DFT results

Al1 Cu2 Ti1 (P4mm, no. 99) was studied in DFT-r2SCAN, where its lowest optical phonon at the zone centre (negative if imaginary) equals 180.2 cm⁻¹, its resistivity from phonons at 300 K (in the basal plane) equals 22.81 μΩ cm, its resistivity from phonons at 300 K (along c) equals 18.76 μΩ cm, its electron-phonon coupling constant λ equals 0.426 and its electrons' mean free path at 300 K equals 6.112 nm. C1 Hf1 N1 Ti1 (P3m1, no. 156) was studied in PET-MAD-S 1.6 (machine-learned potential), where its lowest optical phonon at the zone centre (negative if imaginary) equals 191.6 cm⁻¹. ω-titanium (at a pressure of 12 GPa) was studied in DFT-PBE, where its lowest optical phonon at the zone centre (negative if imaginary) equals 139.8 cm⁻¹. antifluorite lithium sulfide was studied in PET-MAD-S 1.6 (machine-learned potential), where its lowest optical phonon at the zone centre (negative if imaginary) equals 331.4 cm⁻¹. Within PET-OMat-S (machine-learned potential), Al2 Cu1 Ru1 (P4/mmm, no. 123) is found to have a lowest optical phonon at the zone centre (negative if imaginary) of 141.0 cm⁻¹. NaSrSb (P-62m) was studied in PET-MAD-S 1.6 (machine-learned potential), where its lowest optical phonon at the zone centre (negative if imaginary) equals 79.33 cm⁻¹. Within DFT-r2SCAN, C1 Nb1 Ta1 (P3m1, no. 156) is found to have a lowest optical phonon at the zone centre (negative if imaginary) of 142.2 cm⁻¹. Within DFT-PBEsol, Cd1 Ge1 La1 (P63mc, no. 186) is found to have a lowest optical phonon at the zone centre (negative if imaginary) of 18.89 cm⁻¹. Within GFN1-xTB (tight binding), L12 trinickel silicide (ε_[111] = +0.8%, uniaxial) is found to have a lowest optical phonon at the zone centre (negative if imaginary) of -60.48 cm⁻¹. When unstrained CaCO3 (calcite, R-3c) is measured, the thermal conductivity is 3.4 W/(m K), the thermal conductivity is 4.6 W/(m K) (single crystal, in the basal plane, 273 K) and the thermal conductivity is 3.4 W/(m K) (single crystal, along c, 323 K). calcite calcium carbonate (ε_[0001] = +3%, uniaxial) was studied in DFT-PBEsol, where its lowest optical phonon at the zone centre (negative if imaginary) equals 92.98 cm⁻¹, its mean lattice thermal conductivity at 300 K equals 2.937 W/(m K), its lattice thermal conductivity across the c axis at 300 K equals 2.914 W/(m K), its lattice thermal conductivity along the c axis at 300 K equals 2.983 W/(m K) and its mean lattice thermal conductivity at 300 K with a single isotope of each element equals 2.949 W/(m K). TiMoN2 (P-6m2) was studied in DFT-PBE, where its lowest optical phonon at the zone centre (negative if imaginary) equals 234.3 cm⁻¹. In experiments on unstrained SnO2 (P42/mnm), the thermal conductivity is 30.3 W/(m K) (ceramic, 311 K, 98% SnO2, bulk density 6.62 g/cm3) and the thermal conductivity is 98 W/(m K) (along c, 300 K). In experiments on unstrained SnO2 (rutile, P42/mnm), the thermal conductivity is 55 W/(m K) (in the basal plane). rutile tin dioxide ((001) in-plane biaxial strain of +0.75%) was studied in DFT-PBEsol, where its lowest optical phonon at the zone centre (negative if imaginary) equals 103.1 cm⁻¹, its mean lattice thermal conductivity at 300 K equals 36.68 W/(m K), its lattice thermal conductivity across the c axis at 300 K equals 29.95 W/(m K), its lattice thermal conductivity along the c axis at 300 K equals 50.15 W/(m K) and its mean lattice thermal conductivity at 300 K with a single isotope of each element equals 38.69 W/(m K). Experimentally, SrF2 (Fm-3m) has an electronic permittivity of 2.07 (fluorite, 80 K) and a refractive index of 1.438 (at 589 nm, 298 K). fluorite-type strontium fluoride was studied in DFT-PBEsol, where its lowest optical phonon at the zone centre (negative if imaginary) equals 216.6 cm⁻¹, its mean electronic relative permittivity equals 2.280, its long-wavelength refractive index (mean over directions) equals 1.510 and its birefringence (extraordinary less ordinary index) equals 0.000. Within DFT-PBEsol, Al2 As1 In2 P3 (P3m1, no. 156) is found to have a lowest optical phonon at the zone centre (negative if imaginary) of 43.71 cm⁻¹, a mean lattice thermal conductivity at 300 K of 27.98 W/(m K), a lattice thermal conductivity across the c axis at 300 K of 32.42 W/(m K), a lattice thermal conductivity along the c axis at 300 K of 19.09 W/(m K) and a mean lattice thermal conductivity at 300 K with a single isotope of each element of 28.04 W/(m K). K1 Li1 Se1 (P4/nmm, no. 129) was studied in DFT (LDA), where its lowest optical phonon at the zone centre (negative if imaginary) equals 94.10 cm⁻¹. delafossite CuInO2 (R-3m) (at 3 GPa) was studied in DFT-PBEsol, where its lowest optical phonon at the zone centre (negative if imaginary) equals 124.2 cm⁻¹, its mean lattice thermal conductivity at 300 K equals 26.25 W/(m K), its lattice thermal conductivity across the c axis at 300 K equals 24.91 W/(m K), its lattice thermal conductivity along the c axis at 300 K equals 28.94 W/(m K) and its mean lattice thermal conductivity at 300 K with a single isotope of each element equals 26.68 W/(m K). C1 Hf1 N1 Zr1 (P4/mmm, no. 123) was studied in DFT-PBEsol, where its lowest optical phonon at the zone centre (negative if imaginary) equals 186.7 cm⁻¹, its resistivity from phonons at 300 K (in the basal plane) equals 13.11 μΩ cm, its resistivity from phonons at 300 K (along c) equals 11.36 μΩ cm, its electron-phonon coupling constant λ equals 0.438 and its electrons' mean free path at 300 K equals 9.617 nm. Within DFT-PBEsol, C1 N2 Nb1 Ti2 (P3m1, no. 156) is found to have a lowest optical phonon at the zone centre (negative if imaginary) of 160.2 cm⁻¹, a resistivity from phonons at 300 K (in the basal plane) of 24.46 μΩ cm, a resistivity from phonons at 300 K (along c) of 21.88 μΩ cm, an electron-phonon coupling constant λ of 0.749 and an electrons' mean free path at 300 K of 3.692 nm. N4 Nb1 Ti1 Zr2 (P-6m2, no. 187) was studied in PET-MAD-S 1.6 (machine-learned potential), where its lowest optical phonon at the zone centre (negative if imaginary) equals 117.5 cm⁻¹. Within DFT (LDA), hcp ruthenium is found to have a lowest optical phonon at the zone centre (negative if imaginary) of 200.2 cm⁻¹. Cd1 Ge1 Y1 (P63/mmc, no. 194) was studied in DFT-PBEsol, where its lowest optical phonon at the zone centre (negative if imaginary) equals 33.49 cm⁻¹. Within DFT-PBEsol, a 2D sheet of S1 Se1 Zr1 is found to have a lowest optical phonon at the zone centre (negative if imaginary) of 116.3 cm⁻¹. Within DFT-PBEsol, Cu1 Pd1 Sn2 (P-3m1, no. 164) is found to have a lowest optical phonon at the zone centre (negative if imaginary) of 120.0 cm⁻¹, a resistivity from phonons at 300 K (in the basal plane) of 7.425 μΩ cm, a resistivity from phonons at 300 K (along c) of 12.11 μΩ cm, an electron-phonon coupling constant λ of 0.365 and an electrons' mean free path at 300 K of 12.48 nm. Within Stillinger-Weber (force field), zinc-blende CdTe (F-43m) (-1% biaxial strain in the (001) plane) is found to have a lowest optical phonon at the zone centre (negative if imaginary) of 170.5 cm⁻¹.